Calculated properties

compound & space group & case & method & remark & result & measured \\
\hline
Y3AsO6 & Cmc21 & - & r2SCAN & has imaginary modes & electronic permittivity 3.99; refractive index 2.00; birefringence 0.027; reflectance below the gap 0.111; electronic polarisability 16.9 Å³ per formula unit; highest polar longitudinal frequency 728 cm-1 & - \\
Ga$_{7}$AlP$_{8}$ & #216 & Al vacancy defect (Vac$_\text{Al}$), optimal growth conditions for forming the defect & r²SCAN with HSE06 band edges & further charges may be stable & formation energy with Fermi level in mid gap 3.00 eV & - \\
zinc-blende BeSe & - & - & PBEsol & without LO-TO splitting & highest zone-center phonon frequency 511 cm-1 & BeSe (F-43m): highest zone-centre phonon = 501 cm⁻¹ (film, Raman scattering) \\
Pb2Sn2SeTe3 & C2/m & (010) surface, 4.4 Å film & PBEsol & - & surface electron affinity 3.68 eV & - \\
Cd$_{x}$Zn$_{1-x}$SnAs$_{2}$ (x = 0.9) & #122 & randomly mixed alloy & r²SCAN+rVV10 & - & formation energy -0.18 eV/atom & - \\
La2CeN3 & C2/c & - & r2SCAN & - & nearest neighbours (Ce–N) 2.49 Å; nearest neighbours (La–N) 2.60 Å & - \\
DyIr2B2 & Fddd & - & r2SCAN & - & field gradient Vzz (B) 1.45 ×10²¹ V/m²; field gradient's asymmetry (B) 0.90; quadrupole coupling size (B) 1.42 MHz; highest NQR line (B) 0.803 MHz & - \\
purple plague (AuAl2) & Fm-3m & - & LDA & - & lowest optical phonon at the zone centre (negative if imaginary) 233.8 cm⁻¹ & - \\